Simulation summary

| Formula | Symmetry | Method | Incompressibility [GPa] | expt. |
|---|---|---|---|---|
| NbScN2 | P63/mmc, hexagonal | r2SCAN | 279 | - |
| Hf2MoAl | P4/mmm | r2SCAN | 136 | - |
| Cu2NiSc3 | Cmmm, orthorhombic | r2SCAN | 102 | - |
| ZrFeNiAl | F-43m | r2SCAN | 143 | - |
| AlNi2Fe6 | R-3, rhombohedral | r2SCAN | 173 | - |
| Fe8MgSc3 | R3m, rhombohedral | r2SCAN | 114 | - |
| Ti3S2Te4 | P3m1, trigonal | rVV10 | 34 | - |
| gamma-CaSO4 | P6222, hexagonal | r2SCAN | 66 | CaSO4 (Cmcm): bulk modulus 54.9 GPa (295 K, Voigt-Reuss-Hill average of measured elastic constants) |